First-principles data

GGA-PBEsol predicts that ScSiO [R3̄m, No. 166] has a frequency of the lowest Γ-point optical mode (negative values denote imaginary frequencies) of 156.7 cm^-1, a lowest photon energy hν with α ≥ 10 μm⁻¹ of 1.390 eV, a reflectance at 589 nm of 37.89 %, a n at 589 nm of 3.859, an absorption index k at 589 nm of 1.115 and a n at 193 nm of 1.839.
r2SCAN+rVV10 gives an iron(110) contact to molybdenum ditelluride monolayer an unrelaxed work of separation W_sep of 1.464 J/m^2, a monolayer–substrate separation of 2.461 Å, a work function Φ of the contact of 5.003 eV and a ΔE_vac on adding the sheet of -0.670 eV.
HSE predicts that tetragonal copper indium diselenide (110) with a tetragonal InGaP₂(100) [zincblende (110)] overlayer (remark: not checked against measurements) has a hole barrier from InGaP₂ into CuInSe₂ of -0.21 eV and an electron barrier from CuInSe₂ into InGaP₂ of 0.85 eV.
r2SCAN+rVV10 gives Ba₂ScAlS₅ [Cmc2₁, No. 36] a phonon free energy at 50 K of 38 meV/atom, a phonon free energy at 100 K of 34 meV/atom, a phonon free energy at 200 K of 18 meV/atom, a phonon free energy at 298 K of -9 meV/atom, a phonon free energy at 600 K of -133 meV/atom and a phonon free energy at 1000 K of -356 meV/atom.
r²SCAN gives Zn6GaAl5 [Cmmm] (remark: metallic, and in good metals electrons carry most of the heat) a Pugh's ductility index (B/G) of 3.18, a longitudinal sound velocity v_L of 4.79 km s⁻¹, a transverse sound velocity of 2.26 km s⁻¹, an average speed of sound of 2.54 km s⁻¹, a Debye temperature (Θ_D) of 304 K and a minimum lattice contribution to the thermal conductivity of 0.84 W/(m K).
r2SCAN+U predicts that Co₂P₂O₇ [P1̄, No. 2] has a Néel temperature of 8.0 K, a magnetic transition temperature (MFA) of 11 K, a paramagnetic Curie–Weiss temperature of -11 K, a magnon band width of 2.1 meV, a highest magnon speed of 1.1 km s⁻¹ and a slowest magnon speed of 0.43 km s⁻¹.
r2SCAN+rVV10 gives Rb₂Mg₂InBr₇ [I4/mmm, No. 139] a formation energy relative to the convex hull of 39 meV/atom, a cohesive energy (E_coh) of 3.15 eV atom⁻¹ and a crystallographic density D_x of 3.94 g/cm3.
LDA predicts that BaZnGe3 [I4mm] has a formation energy per atom of -0.4 eV atom⁻¹.
r2SCAN+rVV10 predicts that C₁₀H₁₆Br₂N₂O₂S [P1̄, No. 2] has a formation energy relative to the convex hull of 224 meV/atom, a cohesive energy (E_coh) of 4.34 eV atom⁻¹ and a crystallographic density D_x of 1.99 g/cm3.
GGA-PBEsol predicts that marcasite-type RuSb₂ has a length of lattice vector a of 5.956 Å, a b lattice parameter of 6.664 Å and a c-axis length of 3.176 Å. Measurements on it find a = 5.951, b = 6.674, c = 3.179 Å (diffraction, on the paper's own axes).
r2SCAN+rVV10 predicts that C₆H₄CuN₂O₁₀ [C2/c, No. 15] has a bulk modulus K of 28 GPa.
r²SCAN gives GdAsO [Amm2, No. 38] (remark: the magnetic order is undecided) a highest magnetic moment on any atom of 6.85 Bohr magnetons, a magnetization of 0.00 T, a spin polarization ratio at the Fermi energy (absolute value) of 0.00 % and an energy gain of the FM state over the most stable alternative spin configuration of -4.2 meV per magnetic atom.
r²SCAN predicts that MgNi2In2 [P-3m1] has an elastic constant C11 of 149 GPa, an elastic constant C12 of 62.6 GPa, an elastic constant C13 of 60.4 GPa, an elastic constant C33 of 225 GPa, an elastic constant C44 of 50.2 GPa and an elastic constant C14 of -1.6 GPa.
HSE gives Rb₂CeZn₃F₁₂ [R3̄m, No. 166] a calculated energy band gap of 2.4 eV.
r²SCAN predicts that PrCo₂P₂ [I4/mmm, No. 139] has an elastic constant C11 of 281 GPa, an elastic constant C12 of 52.4 GPa, an elastic constant C13 of 94.6 GPa, an elastic constant C33 of 96.9 GPa, an elastic constant C44 of 83.5 GPa and an elastic constant C66 of 94.4 GPa.
r2SCAN+rVV10 gives K₂UTe₃ [C2/m, No. 12] an elastic constant C44 of 17.9 GPa, an elastic constant C55 of 17.3 GPa, an elastic constant C66 of 16.4 GPa, an elastic constant C15 of -6.5 GPa, an elastic constant C25 of 8.2 GPa and an elastic constant C35 of 1.1 GPa.
r²SCAN predicts that Ti2Pd3Cu [P4mm] has a lightness (L*) of 75, a redness (a*) of 1, a CIELAB b* of -2 and a CIE 1976 a,b chroma of 3.
r²SCAN predicts that Ag₂ZnGeSe₄ [I4̄, No. 82] (T = 300 K) has an a-axis phonon thermal conductivity κ_ph of 0.60 W/(m K), a κ_L along b of 0.60 W/(m K) and a κ_L,c of 0.49 W/(m K).
r2SCAN+rVV10, against HSE06's band edges gives the beryllium self-interstitial (Beᵢ) in MgBeTe₂ [I4̄2d, No. 122] a donor ionization energy of 0.94 eV, an acceptor level position above E_v of 2.39 eV and a min(E_T − E_V, E_C − E_T) for the deepest defect level of 1.36 eV.
r²SCAN predicts that Sr(BrO3)2·H2O [C2/c] has a Fröhlich coupling constant α for electrons of 5.81 and an effective longitudinal optical phonon frequency of 35 meV.
r²SCAN predicts that RhPt₆Au [C2/m, No. 12] has a net magnetic moment μ of 0.4 μB per atom.
r2SCAN+rVV10 gives cubic lithium(100) deposited on tetragonal Pd₄Se(100), coincidence cell 2 a shortest interatomic distance across the interface of 2.36 Å.
r²SCAN gives w-AlN (temperature: 300) a lattice thermal conductivity along the most conductive direction at 300 K (BTE, r2SCAN) of 349.59 W/(m K), a mean κ_lat at 300 K with no phonon–isotope scattering (r2SCAN phonon BTE) of 337.31 W/(m K), a four-phonon contribution to the total scattering rate of heat-carrying phonons at 300 K (BTE, r2SCAN) of 2.1 %, a thermal-conductivity-weighted median phonon mean free path at 300 K from r2SCAN BTE calculations of 272.9 nm, a lattice thermal conductivity along the a axis at 300 K from the Boltzmann transport equation with r2SCAN of 349.59 W/(m K) and a lattice thermal conductivity along the b axis at 300 K (BTE, r2SCAN) of 349.59 W/(m K). Experimentally, it has a thermal conductivity of 285 W/(m K) (300 K).
r²SCAN predicts that CaMgAu₂ [R3̄m, No. 166] has a Mg NQCC (absolute value) of 10.7 MHz and a frequency of the uppermost Mg NQR line of 3.20 MHz.